Crystal & Symmetry & System & experimental value & Method & Remark & Result \\
\hline
tetragonal Zn3BeSe4 & I-42m & T = 300 K & - & r²SCAN & - & third-order force as a percentage of the second-order force for classical thermal displacements 20; percentage contribution of four-phonon processes to the scattering of heat-carrying phonons 13; coherences' conductivity κC as a percentage of total lattice thermal conductivity 1 \\
K2RuTe3O12 & R-3m & - & - & r²SCAN & - & antiferromagnetic-to-paramagnetic transition temperature 46 K; T_MFA 66 K; Weiss temperature θW -75 K; energy width of the spin-wave spectrum 18 meV; highest magnon speed 16 km/s; lowest magnon propagation speed 7.3 km/s \\
tetragonal Gd2CoGa8 & P4/mmm & - & - & r²SCAN & - & 5d-projected local density of states at the Fermi level per eV per gadolinium atom 0.37; 4f-projected local density of states at the Fermi level per eV per gadolinium atom 0.070; 3d-projected local density of states at the Fermi level per eV per cobalt atom 0.67; 4s-projected local density of states at the Fermi level per eV per gallium atom 0.065; 4p-projected local density of states at the Fermi level per eV per gallium atom 0.20 \\
tetragonal Zr5NiZn4 & P4/mmm & - & - & MACE-MPA-0 (machine-learned potential) & - & lowest optical phonon frequency at Γ (imaginary shown as negative) 46.16 1/cm \\
tetragonal KNaTl2Cl8 & I-4 & -1% [100] uniaxial strain & - & r²SCAN & - & lattice constant c 15.02 angstrom; theoretical density 3.664 g/cm^3; average nearest-neighbour interatomic distance 2.558 angstrom; shortest K–neighbor distance in the first coordination shell 3.093 angstrom; longest center-to-vertex distance in the K coordination polyhedron 3.249 angstrom; mean transverse strain ε_trans 0.356 % \\
LiSrBS3 & Pnma & - & - & r²SCAN & has imaginary modes & ε∞ 4.30; optical refractive index 2.07; linear birefringence 0.129; normal-incidence reflectance below the band gap 0.122; electronic polarisability 15.2 Å³ per formula unit; largest ωLO among the polar modes 868 1/cm \\
tetragonal Ga4PAs3 & P-4m2 & same cell size and shape as Al4PAs3 & Ga4PAs3 (alloy, F-43m): band gap = 1.72 eV (film, photoluminescence) & r2SCAN+D4 & - & computed band-gap energy 1.2 eV \\
monoclinic VS3 & P21/m & - & - & r2SCAN+rVV10 & - & maximum phonon frequency 613 1/cm; ⟨ωph⟩ 266 1/cm; Debye temperature from the mean lattice vibrational frequency 509 K; largest gap in the phonon spectrum 182 1/cm; zero-point vibrational energy 49.4 meV per atom; cV(298 K) 0.581 J g⁻¹ K⁻¹ \\
Ag5Cu2Al7 & P-6m2 & - & - & PET-OMAD-S (machine-learned potential) & - & bulk modulus B 112 GPa \\
trigonal LaPdSbO6 & P-31c & CB electrons & - & HSE06+SOC & - & highest power factor normalised by the relaxation time at 600 K 28 ×10¹⁰ W/(m K² s); highest power factor normalised by the relaxation time at 900 K 29 ×10¹⁰ W/(m K² s) \\
tetragonal NdRuGe & P4/nmm & - & - & r²SCAN & - & ⟨V_Bader⟩(Nd) 22.8 Å3; ⟨V_Bader⟩(Ru) 18.4 Å3; ⟨V_Bader⟩(Ge) 22.4 Å3 \\
Pb2MgSn3Se6 & C2/m & - & - & HSE & - & computed smallest direct gap 0.878 eV \\
monoclinic Rb2SmYSe4 & P2/m & - & - & r2SCAN+rVV10 shifted to the HSE06 gap & - & refractive index at 589 nm normal to the ab plane 2.31; refractive index at 589 nm for light polarized along b 2.46; refractive index na at 589 nm 2.46 \\
cubic Rb2ZnMnCl6 & Fm-3m & - & - & r2SCAN+U+rVV10 & - & closest Zn–Cl contact distance 2.45 angstrom; closest Mn–Cl contact distance 2.52 angstrom; closest Rb–Cl contact distance 3.51 angstrom \\
hexagonal BABF & P-62c & - & - & r²SCAN & - & EFG Vzz (O) 6.52 ×10²¹ V/m²; (Vxx − Vyy)/Vzz at the O site 0.29; absolute value of eQV_zz/h at the oxygen nucleus 4.03 MHz; maximum oxygen nuclear quadrupole resonance (NQR) frequency 1.19 MHz; EFG Vzz (F) 4.66 ×10²¹ V/m²; (Vxx − Vyy)/Vzz at the F site 0.00 \\
hexagonal Y3Mg3PtCuAu & P-6 & - & - & r²SCAN & - & ε′(633 nm) -8.4; imaginary part of the dielectric function at 633 nm 18 \\